hexagonal SnRhEr(10-10) [P-62m] (Er-terminated, with Rh beneath) was studied in r²SCAN, where its direction-averaged surface stress (tensile positive) equals 1.6 N/m.
YScMg2 [Fm-3m] was studied in r²SCAN, where its magnetization equals 0.023 T and its spin polarization at the Fermi level equals -1 %.
Within r²SCAN, monoclinic IrRh<sub>4</sub>Ni<sub>5</sub> [C2/m] is found to have a shear modulus of 115 GPa, a tensile modulus of 298 GPa, a Poisson ratio of 0.29, a density ρ of 12 g/cm³, a bulk modulus (K) of 239 GPa and a Ranganathan–Ostoja-Starzewski anisotropy index of 0.53.
monoclinic Ge<sub>2</sub>OF<sub>4</sub> [Cc] was studied in HSE, where its electronic dielectric constant equals 2.33, its n equals 1.53, its birefringence magnitude equals 0.040, its below-bandgap Fresnel reflectance equals 0.044 and its α<sub>el</sub> equals 8.39 Å³ per formula unit.
orthorhombic PbBiPd<sub>14</sub>As<sub>4</sub> [Cmmm] was studied in r²SCAN, where its cell volume per atom equals 17 A^3/atom.
NdOBr (001) [P4/nmm] with a TaN (11-20) [P-62m] overlayer was studied in r2SCAN+rVV10, where its d<sub>min</sub> (film–substrate) equals 3.39 angstrom.
Within mBEEF, Mn2CoGa [F-43m] (+2.4% biaxial strain in the (001) plane) is found to have a net spin moment of 2.0 μB per atom. As measured, unstrained Mn2CoGa (F-43m) has a saturation moment per atom of 0.525 μB (5 K, magnetometry).
monoclinic Ir<sub>2</sub>Y<sub>6</sub>O [P2<sub>1</sub>/c] was studied in r²SCAN, where its net spin moment equals 0.0 μB per atom.
monoclinic TlNaO [C2/m] was studied in r²SCAN, where its cell volume per atom equals 19 A^3/atom.
Within r2SCAN+U, tetragonal CrCoCuO<sub>4</sub> [P4<sub>1</sub>22] is found to have an oxygen 2p occupation number per atom of 5.0 and an occupied O 2p band centre relative to the VBM of -4.03 eV.
MgInGaO4 [R3m] (-3% biaxial strain in the (0001) plane) was studied in HSE, where its theoretical bandgap energy equals 4.0 eV.
Ti2FeCoPt2Al2 [P-4m2] was studied in r²SCAN, where its free-carrier plasma frequency equals 3.05 eV, its RMS Fermi velocity equals 3.68 ×10⁵ m/s, its figure of merit ρ<sub>0λ</sub> equals 20.3 ×10⁻¹⁶ Ω m², its minimum plasma frequency equals 3.03 eV, its largest principal value of ω<sub>p</sub> equals 3.10 eV and its ρλ product along the best axis equals 19.0 ×10⁻¹⁶ Ω m².
The point defect S<sub>Br</sub> in monoclinic C<sub>12</sub>H<sub>18</sub>Br<sub>4</sub> [Cc] (4a site (0.29, 0.46, 0.64), in equilibrium with the host's decomposition products) was studied in r2SCAN+rVV10 with HSE06 band edges, where its energy of formation for net charge +1 with the electron chemical potential at the VBM equals 1.48 eV, its energy of formation for net charge 0 with the electron chemical potential at the VBM equals 1.51 eV and its energy of formation for net charge -1 with the electron chemical potential at the VBM equals 4.29 eV.
Within r2SCAN+rVV10, KNa4Br5 [C2/m] is found to have an electron effective mass at 12° from the normal to the bc plane of 0.35 m_e and an electron effective mass perpendicular to that direction of 0.34 m_e.
orthorhombic In<sub>3</sub>CuPt<sub>2</sub>YGd<sub>2</sub> [Amm2] was studied in r²SCAN, where its Gd spin moment magnitude (with SOC) equals 7.07 μB.
tetragonal Rh<sub>3</sub>Sr<sub>2</sub>As<sub>4</sub> [P4mm] was studied in r²SCAN, where its DOS at the Fermi level equals 0.45 per eV per atom.
Within r²SCAN, orthorhombic Mg<sub>5</sub>Ca<sub>3</sub> [Cmmm] is found to have a Bader volume averaged over Ca sites of 17.8 Å3 and a Bader volume averaged over Mg sites of 35.9 Å3.
Within r2SCAN+rVV10, monoclinic Zn<sub>2</sub>CdAsI<sub>3</sub> [Pm] is found to have an E<sub>form</sub> of -0.5 eV/atom.
Within r²SCAN, tetragonal Ge2Ir2Pr [P4/nmm] is found to have a cell volume per atom of 18 A^3/atom.
Within r2SCAN + spin-orbit coupling, free carriers (electrons) in cubic AuK<sub>3</sub>O [Pm-3m] (remark: The undoped crystal's own electrons and holes change the coefficient by 10 μV/K or more up to 10¹⁸ per cm³ at 600 K and up to 10¹⁹ at 900 K, and the second set's often at heavier doping and lower temperature too. Those values hang on the gap, and on giving electrons and holes the same relaxation time. r2SCAN usually makes a gap too narrow. HSE06 gives these bands a gap of 1.39 eV) is found to have an absolute Seebeck coefficient S(T = 300 K) at doping level N = 1e+18 cm⁻³ of -477 μV/K, an absolute Seebeck coefficient S(T = 300 K) at doping level N = 1e+19 cm⁻³ of -282 μV/K, an absolute Seebeck coefficient S(T = 300 K) at doping level N = 1e+20 cm⁻³ of -115 μV/K and an absolute Seebeck coefficient S(T = 300 K) at doping level N = 1e+21 cm⁻³ of -33 μV/K.
rhombohedral Zn<sub>2</sub>Y<sub>2</sub>Te [R-3m] was studied in r²SCAN, where its yttrium 4d occupation number per atom equals 2.3, its DOS-weighted average of E − E<sub>F</sub> over occupied Y 4d states equals -2.24 eV, its zinc 3d occupation number per atom equals 9.9, its DOS-weighted average of E − E<sub>F</sub> over occupied Zn 3d states equals -7.21 eV, its tellurium 5s occupation number per atom equals 1.7 and its DOS-weighted average of E − E<sub>F</sub> over occupied Te 5s states equals -12.19 eV.
rhombohedral AlIn<sub>2</sub>Ag [R3m] was studied in r²SCAN, where its average Ag Bader charge equals -0.72 e, its average In Bader charge equals -0.06 e and its average Al Bader charge equals 0.85 e.
Within r²SCAN, tetragonal ordered HfRhCuIn<sub>0.5</sub>Al<sub>0.5</sub> [P-4m2] is found to have a λ<sub>dip</sub> (reflectance) of 560 nm and a reflectivity at the dip of 33 %.
tetragonal Pt<sub>4</sub>NiLa<sub>2</sub>Si<sub>3</sub> [P-4m2] was studied in r²SCAN, where its La 5d partial density of states at the Fermi level per eV per La atom equals 0.66, its La 4f partial density of states at the Fermi level per eV per La atom equals 0.080, its Ni 3d partial density of states at the Fermi level per eV per Ni atom equals 1.70, its Pt 5d partial density of states at the Fermi level per eV per Pt atom equals 0.38 and its Si 3p partial density of states at the Fermi level per eV per Si atom equals 0.47.